{"compound": "HoPd2Si2", "space_group": "I4/mmm", "method": "r²SCAN", "volume [Å³/atom]": 16.8, "measured": "volume = 17.34 Å³/atom (diffraction)"}
{"compound": "Zr5Al", "space_group": "Cmmm", "method": "r²SCAN", "volume [Å³/atom]": 21.8}
{"compound": "AgPd2Te4", "space_group": "Fd-3m", "method": "r²SCAN+rVV10", "volume [Å³/atom]": 26.5}
{"compound": "Hf2Mo2CN2", "space_group": "Imm2", "method": "HISS", "volume [Å³/atom]": 12.0}